First-principles data

We ran DFT (r2SCAN) on KYNb2O6 (I-42m) and found that its density of states within about 0.2 eV of the Fermi level is 0.380 states/eV per atom.
We ran r2SCAN+rVV10 on FrLuTe4 (P4/nbm) and found that its calculated band gap is 0.24 eV.
We ran r2SCAN+U on Mn(SO4)F (P-1) and found that its electron mass (at 7° from a) is 2.1 m_e and its electron mass (at 9° from [1−11]) is 9.7 m_e.
When CaYAgZn (P4mm) is calculated with DFT (r2SCAN), the electrons per atom (filled shells, Y 4d) is 2.5, the band centre from the Fermi level (filled shells, Y 4d) is -1.75 eV, the electrons per atom (filled shells, Ag 4d) is 9.8, the band centre from the Fermi level (filled shells, Ag 4d) is -5.09 eV, the electrons per atom (filled shells, Zn 3d) is 10 and the band centre from the Fermi level (filled shells, Zn 3d) is -7.23 eV.
When a cubic Li(100)/rhombohedral BaTiF6(11-20) Schottky contact is calculated with r2SCAN+rVV10 with HSE06 band edges (remark: this method failed a lab check: a barrier's change between two metals on one substrate), the electron barrier is 0.43 eV and the hole barrier is 6.21 eV.
When Ca2AgAu (P2_1/m) is calculated with DFT (r2SCAN), the field gradient Vzz (Ag) is 5.65 ×10²¹ V/m² and the field gradient's asymmetry (Ag) is 0.82.
When vanadia (C2/m) is calculated with r2SCAN+rVV10, the energy of formation is -2.49 eV per atom. Experiment gives V2O5 (Pmmn) a formation enthalpy of -373 kcal/mol (298 K).
We ran r2SCAN+U on cesium tetrafluoromanganate(II) (I4/mmm) and found that its mean phonon frequency (Cs) is 70 cm-1, its mean phonon frequency (Mn) is 199 cm-1 and its mean phonon frequency (F) is 213 cm-1.
We ran DFT (r2SCAN) on V4Mo2Ga3C3 (C2/c) and found that its states at the Fermi level is 0.53 per eV per atom.
We ran SOGGA on CuPdAs (F-43m) and found that its lowest optical phonon at the zone centre (negative if imaginary) is 139.8 cm⁻¹.
We ran r2SCAN+rVV10 with HSE06 band edges on I4/mcm TlInSe2(100) on R-3m NaTmS2(0001) (remark: 4f levels left out) and found that its valence offset (film less substrate) is -0.909 eV and its conduction offset (film less substrate) is -3.13 eV.
When CsHg2AuBr8 (P-1) is calculated with r2SCAN+rVV10, the volume is 34.6 Å³ per atom.
We ran r2SCAN+rVV10 with HSE06 band edges on antisite arsenic on the indium sublattice in InAsS4 (I-4) and found that its zero phonon line (electron capture at charge +1) is 2.08 eV, its relaxation energy (electron capture at charge +1) is 0.66 eV, its mean phonon energy (electron capture at charge +1) is 32 meV, its lower bound on the Huang Rhys factor (electron capture at charge +1) is 20.6, its classical barrier to nonradiative capture (electron capture at charge +1) is 0.75 eV and its emission peak if radiative (electron capture at charge +1) is 1.41 eV.
When Au3Pd2 (I4/mmm) is calculated with mBEEF (remark: doubtful: it includes the strain energy of another functional's geometry), the energy of formation is -0.09 eV per atom.
When 15R-BaMnO3 (R-3m) is calculated with r2SCAN+U, the volume is 13.2 Å³ per atom. In experiments on BaMnO3 (P63/mmc), the volume is 13.54 Å³/atom (diffraction).
When Y2TeSeS (C2/m) is calculated with r2SCAN+rVV10, the mean Bader basin volume (Y) is 16.0 Å³, the mean Bader basin volume (Te) is 48.4 Å³, the mean Bader basin volume (Se) is 31.5 Å³ and the mean Bader basin volume (S) is 32.0 Å³.
We ran hybrid DFT (HSE06) on Be4TeO7 (F-43m) (temperature: 300) and found that its lattice thermal conductivity along c at 300 K by the Boltzmann equation in HSE06 is 73.17 W/(m K).
We ran DFT (PBEsol) on Mn2CoGa (F-43m) (+0.8% biaxial strain in the (111) plane) (remark: doubtful) and found that its lowest optical phonon at the zone centre (negative if imaginary) is 216.4 cm⁻¹.
We ran SCAN on molybdenum monoarsenide (P-6m2) and found that its energy of formation is -0.26 eV per atom.
When Li4Cu3AcF12 (Im-3) is calculated with r2SCAN+U, the sizes of spin moments (with spin-orbit coupling, Cu) is 0.55 μB and the net spin moment (with spin-orbit coupling) is 1.99 μB per formula unit.
When La2Rh2Ir5 (R-3m) is calculated with DFT (r2SCAN), the resistivity times mean free path along worst axis is 23.5 ×10⁻¹⁶ Ω m².
We ran r2SCAN+rVV10 on Ag(001)/Ta-terminated TaN(0001) (tungsten carbide type) and found that its work of separation is 3.47 J/m², its work of adhesion (at most twice the metal's surface energy) is 2.59 J/m², its contact angle is 0 degrees and its spacing is 2.33 Å.
When SrLaGa4 (P6/mmm) is calculated with DFT (r2SCAN), the plasma frequency is 2.86 eV, the rms Fermi velocity is 5.35 ×10⁵ m/s, the resistivity times mean free path is 33.1 ×10⁻¹⁶ Ω m², the lowest plasma frequency is 1.44 eV, the highest plasma frequency is 3.36 eV and the resistivity times mean free path along best axis is 24.4 ×10⁻¹⁶ Ω m².
We ran DFT (r2SCAN) on SrBi3 (Pm-3m) and found that its bulk modulus is 46 GPa.
When CaSb4 (P2_1/c) is calculated with hybrid DFT (HSE06), the calculated smallest direct gap is 1.086 eV.
When a magnesium interstitial defect in amorphous O66.67Si33.33 (site-averaged) is calculated with hybrid DFT (HSE06) (remark: this method missed its lab check; a learned potential made the glass; HSE06 spreads holes too much in silica), the vertical level above valence band (charge 0 to +1) is 2.99 eV and the vertical level below conduction band (charge 0 to +1) is 4.52 eV.
We ran r2SCAN+rVV10 on Pm-3m ThRh3(110) on Pbca PdS2(001) (remark: this method failed a lab check: work of separation) and found that its work of separation is 2.05 J/m².
We ran DFT (r2SCAN) on SrPtZn2Ge (Imm2) and found that its field gradient Vzz (Sr) is -1.24 ×10²¹ V/m², its field gradient's asymmetry (Sr) is 0.57, its quadrupole coupling size (Sr) is 9.16 MHz, its highest NQR line (Sr) is 1.49 MHz and its field gradient Vzz (Ge) is 5.26 ×10²¹ V/m².
We ran mBEEF on K4BaSnSe2Te2 (Pm) and found that its mean electron mass is 0.85 electron masses.
We ran DFT (r2SCAN) on Hf2VAuN (P4/mmm) and found that its field gradient Vzz (V) is -8.45 ×10²¹ V/m² and its field gradient's asymmetry (V) is 0.00.
When La4Nd2O9 (P-3m1) is calculated with DFT (r2SCAN), the shear modulus is 44 GPa and the Young's modulus is 118 GPa.
We ran r2SCAN+U on KMnClF2 (P4/mmm) and found that its hole mass (in the ab plane) is 4.2 m_e.